{"compound": "4H-SnS2", "space_group": "P63mc", "method": "DD-PBE0", "calculated band gap [eV]": 2.22, "expt.": "band gap 2.22 eV (4-layer polytype, optical absorption)"}
{"compound": "SmMo2SbO9", "space_group": "C2/c", "method": "r2SCAN", "field gradient Vzz (Sb) [×10²¹ V/m²]": -40.0, "field gradient's asymmetry (Sb)": 0.04, "quadrupole coupling size (Sb) [MHz]": 525, "highest NQR line (Sb) [MHz]": 157}
{"compound": "Hg2InGa4", "space_group": "C2/m", "method": "optB88-vdW", "remark": "doubtful: it includes the strain energy of another functional's geometry", "formation energy [eV/atom]": 0.08}
{"compound": "Na2MnSiO4", "space_group": "Pc", "system": "at 300 K", "method": "r2SCAN+U", "frequency below which heat is carried (50%) [cm-1]": 55, "frequency below which heat is carried (90%) [cm-1]": 136}
{"compound": "Mg4Au5Al", "space_group": "P4/mmm", "method": "r2SCAN", "unscreened plasma energy of free electrons [eV]": 8.15, "least unscreened plasma energy over polarisations [eV]": 7.27, "lowest plasmon [eV]": 14.38, "plasmonic quality −ε1/ε2 at 633 nm": 1.9, "sunlight absorbed by an opaque piece [%]": 15, "daylight through a 10 nm film [%]": 21}
{"compound": "Rb3Sc3SnSe8", "space_group": "R-3m", "method": "r2SCAN+rVV10", "volume [Å³/atom]": 28.7}
{"compound": "CuPN2", "space_group": "I-42d", "system": "substitutional Se impurity at the N site (SeN), on 1 of 20 sublattice sites", "method": "MACE-MPA-0 (machine-learned potential)", "substitution energy [eV]": 2.94}
{"compound": "ordered BeGe0.5Si0.5P2", "space_group": "I-4", "method": "HSE06 + spin-orbit coupling", "undoped Seebeck coefficient (900 K) [μV/K]": 119}